Simulation summary

Mg2ZnSb2 (P3m1) by r2SCAN+rVV10 => density ρ 4.86 g/cm3, energy above the convex hull of competing phases 12 meV/atom, cohesion energy 2.51 eV per atom
tetragonal TlHg3Ba (I4mm) by r2SCAN => density ρ 10.36 g/cm3, cohesion energy 1.47 eV per atom, density of states at the Fermi energy 0.53 per eV per atom
rhombohedral ordered GaTe0.5Se0.5 (R3m), 2D sheet, layer count 1 by LDA => energy of cleavage 0.2 J/m²
AlSb by HSE06@PBE => calculated bandgap 1.7 eV; vs experimental value: band gap 1.6 eV
rhombohedral BeRh3Ca2 (R-3m) by r2SCAN => net magnetization 0.0 Bohr magnetons per atom
Li5NiSb2 (P-6m2) by r2SCAN (remark: the magnetic order is undecided) => highest magnetic moment on any atom 0.36 Bohr magnetons, magnetisation μ0M 0.03 T, abs(P(EF)) 65 %, magnetic energy difference ΔE = E_other − EFM (lowest-energy other order) 0.0 meV per magnetic atom
Sr2YTaO6 (P21/c) by r2SCAN => density ρ 6.38 g/cm3, energy above the convex hull of competing phases -45 meV/atom, cohesion energy 6.74 eV per atom
rhombohedral LaOF by r2SCAN => static dielectric constant ε0 12
rhombohedral Y2O3 (R-3c) by PBEsol => density ρ 5.25 g/cm3; vs experimental value: Y2O3 (Ia-3): density 5.031 g/cm³ (theoretical density of full-dense solid)
thortveitite-type In2Ge2O7 (C2/m) by r2SCAN => density ρ 5.66 g/cm3, energy above the convex hull of competing phases -5 meV/atom, cohesion energy 4.79 eV per atom
trigonal PtSTe (P3m1), pressurized to 1 GPa by r2SCAN+D3(BJ) => mean atomic volume 20 Å³/atom
CaHgZrF6 (F-43m) by r2SCAN => calculated lowest direct bandgap 3.52 eV
orthorhombic CoNiLi2O4 (Imma) by r2SCAN => density ρ 5.01 g/cm3, cohesion energy 4.64 eV per atom, density of states at the Fermi energy 0.072 per eV per atom
Ca(SCN)2 (P21/c) by HSE06 => calculated lowest direct bandgap 4.75 eV
rhombohedral Re3Ta2 (R-3m) by r2SCAN => formation energy per atom -0.3 eV per atom
hexagonal LiO (P-62m), O-site Cl (site 2 of 2), site fraction 1/18 by MACE-MPA-0 (machine-learned potential) => substitution energy 0.2 eV
cubic CuLiK2F6 (Fm-3m) by HSE06 => highest magnetic moment on any atom 1.29 Bohr magnetons, magnetisation μ0M 0.00 T, magnetic energy difference ΔE = E_other − EFM (lowest-energy other order) -2 meV per magnetic atom
L21 AlPd2Sc by LDA => formation energy per atom -1.0 eV per atom
trigonal TiBe2N2 (P-3m1) by r2SCAN => density ρ 4.09 g/cm3, density of states at the Fermi energy 0.22 per eV per atom
alpha-Ti3SiC2 by r2SCAN => mean atomic volume 12 Å³/atom; vs experimental value: volume 12.06 Å³/atom (diffraction)
rhombohedral Ir5Y2P2 (R-3m) by r2SCAN => density ρ 13.36 g/cm3, cohesion energy 6.48 eV per atom, density of states at the Fermi energy 0.406 per eV per atom
(001)-oriented orthorhombic AlIr2Y2 surface (Immm) by r2SCAN => work function 2.6 eV
MgGa2 (P63/mmc) by PBEsol => intrinsic resistivity at 300 K 18 μΩ-cm
trigonal Al3In2ScN6 (P3m1) by PBE (remark: doubtful) => average electronic part of the relative permittivity 6.310
NaCl-type CuI by HSE06 => calculated lowest direct bandgap 3.13 eV; vs experimental value: CuI (zincblende, F-43m): band gap 3.1 eV
KLaS2 (R-3m), +3% biaxial strain in the (0001) plane by PET-OMAD-S (machine-learned potential) => lowest zone-centre optic mode frequency (negative when imaginary) 79.96 cm^-1, Tr(κL)/3 at 300 K 1.395 W/m-K, 300 K lattice thermal conductivity (LTC) transverse to the c axis 1.482 W/m-K, lattice thermal conductivity parallel to c (300 K) 1.220 W/m-K, isotropic average of the lattice thermal conductivity tensor at 300 K in the absence of isotopic disorder 1.397 W/m-K
CaCu5-type Co5Th, j: 1.15, double counting: fixed, kelvin: 600 by PBEsol+DMFT at 600 K with J = 1.15 eV and a fixed double counting => magnetic-ion character at the poorer band edge in DMFT, set to 0 if gapless or if a wide band determines the gap 0.0 %
rhombohedral Na6OS2 (R-3) by r2SCAN => net magnetization 0.0 Bohr magnetons per atom
hexagonal AlLaSi (P-6m2) by r2SCAN => density ρ 4.64 g/cm3, energy above the convex hull of competing phases 13 meV/atom, cohesion energy 4.80 eV per atom, density of states at the Fermi energy 0.23 per eV per atom
ferroelectric NaNO2, (010) in-plane biaxial strain of +1%, no out-of-plane cell relaxation by r2SCAN (remark: doubtful) => distance from sodium to the furthest atom in its first coordination sphere 2.589 Å
rhombohedral BiRbS2 (R-3m) by PBEsol => density ρ 5.311 g/cm3, average nearest-neighbor distance ⟨dNN⟩ 2.951 Å, cell parameter a 4.120 Å, cell length c 22.88 Å, mean bond length between the Rb site and its 6 nearest neighbours 3.282 Å
monoclinic TaSbO4 (C2/c) by r2SCAN+rVV10 => density ρ 7.84 g/cm3, cohesion energy 6.10 eV per atom; vs experimental value: TaSbO4 (stibiotantalite, Pna21): density 7.583 g/cm³ (synthetic, calculated from X-ray cell)